Computed values

According to r²SCAN, Ag₂MgF₄ [Cmmm] (remark: without LO-TO splitting) has a highest zone-center phonon of 455 cm⁻¹.
At the GGA-PBEsol level, InB3Sb4 [Cm] (remark: without LO-TO splitting) shows a highest zone-center phonon of 571 cm⁻¹.
According to HSE, ceria (CeO₂) [Fm3̄m] (+1.5% biaxial strain in the (111) plane) (remark: without LO-TO splitting) has a highest zone-center phonon of 444 cm⁻¹. Experimentally, unstrained CeO2 (fluorite, Fm-3m) has a highest zone-centre phonon of 465 cm⁻¹.
At the rVV10 level, C₂MgN₂S₂ [P2₁/c] (on the lattice of C2HgN2S2) (remark: without LO-TO splitting) shows a highest zone-center phonon of 2077 cm⁻¹.
According to SevenNet-0 (machine-learned potential), AgGa2PTe2 [I-4m2] (remark: without LO-TO splitting) has a highest zone-center phonon of 295 cm⁻¹.
At the r²SCAN+rVV10 level, K₂MnTe₂ [Ibam] (remark: without LO-TO splitting) shows a highest zone-center phonon of 201 cm⁻¹.
At the GGA-PBEsol level, HfCu2Zn [Fm-3m] (remark: without LO-TO splitting) shows a highest zone-center phonon of 196 cm⁻¹.
At the DFT-LDA level, CaTiF₆ [Fm3̄m] (remark: without LO-TO splitting) shows a highest zone-center phonon of 669 cm⁻¹.